Computed values

Tb(HCO2)3 (R3m) was studied in r2SCAN, where its static k value equals 7.1.
Within r2SCAN, LiSr3NbO6 (R-3c) is found to have a static k value of 24.6.
Sr4Mg2Sb3As (Cm) was studied in PBEsol (remark: doubtful), where its static k value equals 16.1.
Within r2SCAN+U, with HSE06's ε∞, Li5MnF8 (Cmmm) is found to have a static k value of 8.6.
ordered Ga0.25Al0.5In0.25P0.25As0.75 (Pm) was studied in PBEsol (remark: doubtful), where its static k value equals 13.3.
CaVSi2O7 (C2) was studied in r2SCAN+U and HSE06, where its static k value equals 13.1.
bixbyite In2O3 (Ia-3) was studied in B3LYP, where its static k value equals 11.1.
In experiments on Ca4GdO(BO3)3 (Cm), the static permittivity is 13.3 (along b, capacitance at 100 kHz). Ca4GdO(BO3)3 (Cm) was studied in RPBE, where its static k value equals 13.1.
Within r2SCAN and r2SCAN+rVV10, BaSn3S4 (Pm) is found to have a static k value of 24.3.
ZnWF6 (R-3) was studied in r2SCAN+U and HSE06, where its static k value equals 6.3.
Ag2Mn3(P2O7)2 (P-1) was studied in r2SCAN+U and HSE06, where its static k value equals 8.8.
Within PBEsol, Tl3AsS3 (R3m) (-1.6% biaxial strain in the (0001) plane) (remark: doubtful) is found to have a static k value of 25.7.
La2Hf2O5Se2 (I4/mmm) was studied in r2SCAN, where its static k value equals 15.5.
Li2GaBS4 (I-4) was studied in r2SCAN, where its static k value equals 7.5.
dolomite-type SrMgC2O6 (under biaxial strain of +2% in the (0001) plane) was studied in r2SCAN, where its static k value equals 9.1.
Experimentally, SrLa2Al2O7 (alloy, I4/mmm) has a static permittivity of 18.8 (microwave dielectric measurement). Within r2SCAN, Ruddlesden-Popper SrLa2Al2O7 is found to have a static k value of 22.0.
Zn3PCl3 (Pm) was studied in r2SCAN, where its static k value equals 8.0.
Within PBEsol, Cs2SCl6 (Fm-3m) is found to have a static k value of 7.6.
Within r2SCAN and r2SCAN+rVV10, Sr3InP3 (Pnma) is found to have a static k value of 15.9.
Measurements on BiInO3 (Pnma) find a static permittivity of 45 (film, impedance analyser). Within r2SCAN, BiInO3 (R3c) is found to have a static k value of 31.4.
Within r2SCAN, with HSE06's ε∞, HfMoO4 (P2/c) is found to have a static k value of 27.2.
Within PBEsol+U, CaCoRuO6 (P312) is found to have a static k value of 21.9.
Within r2SCAN and HSE06, LaCuF6 (R-3) is found to have a static k value of 9.2.
Within r2SCAN, Ba2BiScO6 (Fm-3m) is found to have a static k value of 26.8.
Within r2SCAN+U+rVV10 and HSE06, Ni(N2H5)2(SO4)2 (P-1) is found to have a static k value of 6.1.
KCuZrS3 (Cmcm) was studied in r2SCAN, where its static k value equals 35.6.
α-SeO2 was studied in r2SCAN and r2SCAN+rVV10, where its static k value equals 9.9.
β-Al2TiO5 (Cmcm) (uniaxially strained by +1.2% along [010]) was studied in PBEsol, where its static k value equals 14.8.
Within r2SCAN, elpasolite Cs2AgInCl6 is found to have a static k value of 8.4.
When SiP2 (orthorhombic layered, Pnma) is measured, the static permittivity is 8.1 (film, along c, Hall carrier density versus top gate voltage). Within r2SCAN and r2SCAN+rVV10, orthorhombic SiP2 (Pbam) is found to have a static k value of 9.3.
Rb2KTeH (P4/mmm) was studied in PBEsol, where its static k value equals 12.9.
K3VO3S (P21/m) was studied in r2SCAN, where its static k value equals 6.9.